Task: estimate the r2SCAN+SOC result for electrons in CdZn2Te3 [Cc].
Answer: peak relaxation-time-normalized power factor at 600 K with S at least 100 μV K⁻¹ in absolute value 3.4 ×10¹⁰ W/(m K² s)

Q: What does r2SCAN+rVV10 give for Eu3Bi4S9 [Pnma]?
A: The average volume per atom is 25.1 Å³/atom.

Q: What does r2SCAN+rVV10 give for Pt(110) deposited on Y2S3(10-1) (remark: this method failed a lab check: work of separation)?
A: The interface separation energy is 1.53 J/m^2.

Q: What does r2SCAN+SOC give for holes in GeOSe [P21/c]?
A: The peak thermoelectric power factor per relaxation time at room temperature is 6.4 ×10¹⁰ W/(m K² s), the peak thermoelectric power factor per relaxation time at 600 K is 11 ×10¹⁰ W/(m K² s) and the peak thermoelectric power factor per relaxation time at 900 K is 14 ×10¹⁰ W/(m K² s).

Task: estimate the DFT (PBEsol) result for a neutral native oxygen interstitial in Y3O [P6322] (in the yttrium-rich limit, using a cell of 24 atoms).
Answer: ΔE_f -0.05 eV

Q: What does r2SCAN with spin-orbit coupling give for CdBe4Te5 [I-4]?
A: The spin-orbit split-off energy Δ_SO (r2SCAN) is 0.902 eV, the spin splitting at the top of the valence band with the r2SCAN meta-GGA is 0.000 meV, the linear spin-splitting coefficient at the valence band maximum (r2SCAN) is 0.11 eV Å, the relative weight of the Rashba component in the r2SCAN valence-band-edge spin texture is 0.00 % and the fraction of the valence-band-edge spin texture along a single axis (r2SCAN) is 50 %.

Q: What does DFT (r2SCAN) give for Be2GeSiN4 [C2221]?
A: The shear modulus of elasticity is 142 GPa and the elastic modulus (E) is 349 GPa.

Q: What does r2SCAN+SOC give for RbNa2LiH4 [Cmcm]?
A: The hole-band spin splitting is 0.00 meV, the coefficient α of the SOC-induced valence-band spin splitting is 0.00 eV Å, the conduction-band spin splitting is 0.00 meV and the spin-splitting parameter α of the conduction band is 0.00 eV Å.

Q: What does r2SCAN+rVV10 give for K2CeSc2Se6 [C2/m]?
A: The occupation n_4p per Se atom is 4.8 and the centre of gravity of the occupied Se 4p states with respect to the top of the valence band is -1.57 eV.

Q: What does r2SCAN+U give for Na4Sc3MoO8 [R-3m]?
A: The splitting between the top valence band and the next same-spin band is 0.13 eV.

Q: What does DFT (r2SCAN) give for Ge2SnS2Te [P3m1]?
A: The electron effective mass m* is 0.24 m_0.

Task: estimate the DFT (r2SCAN) result for K14AgBiO4(PO4)4 [P1].
Answer: average volume per atom 17.2 Å³/atom

Task: estimate the r2SCAN with HSE06 band edges result for a fluorine monovacancy in CdPdF6 [R-3] (at the allowed chemical potentials that minimize its formation energy).
Answer: formation energy ΔE_f with the Fermi level at the center of the bandgap 1.26 eV

Q: What does r2SCAN+SOC give for VMn5Ga2 [I4/mmm]?
A: The m_L(V) with spins along the c direction is -0.022 μ_B and the vanadium orbital moment m_orb for S ∥ a is -0.022 μ_B.

Task: estimate the hybrid DFT (HSE06) result for Cs2TlGaCl6 [Fm-3m].
Answer: calculated bandgap energy 3.23 eV

Task: estimate the DFT (r2SCAN) result for La3MnInS7 [P63].
Answer: bulk/shear modulus ratio 1.93, longitudinal sound velocity v_L 4.41 km s⁻¹, shear-wave speed c_s 2.44 km s⁻¹, mean acoustic wave velocity 2.72 km s⁻¹, Debye characteristic temperature 281 K and minimum lattice thermal conductivity 0.62 W/mK

Q: What does DFT (r2SCAN) give for the (111) face of TmFeAl [Amm2]?
A: The γ_surf is 1.65 J/m^2.

Task: estimate the r2SCAN with HSE06 band edges result for nickel substituting for zinc in ZnAl10O16 [R3m] (remark: further charges may be stable).
Answer: number of unpaired spins in charge state +1 3, number of unpaired spins in charge state 0 2 and number of unpaired spins in charge state -1 1

Task: estimate the PET-OMat-S+D3(BJ) (machine-learned potential) result for Ba2LaRuO6 [R-3] (+1% uniaxial deformation along [0001]) (remark: not the ground state).
Answer: lowest optical phonon frequency at Γ (imaginary shown as negative) -28.02 cm^-1

Task: estimate the DFT (r2SCAN) result for Cu4O(PO4)2 [Pnma].
Answer: shear modulus of elasticity 44.1 GPa, elastic modulus (E) 117 GPa, Poisson ratio 0.32, mass per unit volume 4.49 g/cm3, bulk modulus (K) 102 GPa and elastic anisotropy (universal index) 1.7

Task: estimate the revTPSS result for NaI [Fm-3m].
Answer: heat of formation -1.35 eV atom⁻¹
As measured, it has a formation enthalpy of -69.28 kcal/mol (291 K).

Task: estimate the DFT (LDA) result for CdMnTe2 [Cm] (ε_biax = +2% in the (001) plane).
Answer: calculated bandgap energy 0.86 eV
When unstrained CdMnTe2 (alloy, F-43m) is measured, the band gap is 2.2 eV (293 K, optical absorption edge).

Q: What does r2SCAN+rVV10 give for the 121Sb Mössbauer parameters of HoZrSb [I4/mmm]?
A: The isomer shift (IS) at the Sb site relative to InSb is 2.15 mm/s, the nuclear quadrupole coupling constant of antimony is -0.90 mm/s, the V_zz at the Sb nucleus is 2.05 ×10²¹ V/m² and the EFG asymmetry (Sb) is 0.00.

Task: estimate the DFT (r2SCAN) result for Sr2AmSbO6 [P21/c].
Answer: V_zz at the Sr nucleus -5.13 ×10²¹ V/m², EFG asymmetry (Sr) 0.06, magnitude of the Sr quadrupole coupling constant 37.9 MHz, highest nuclear quadrupole resonance frequency of strontium 6.31 MHz, V_zz at the Sb nucleus -1.47 ×10²¹ V/m² and EFG asymmetry (Sb) 0.84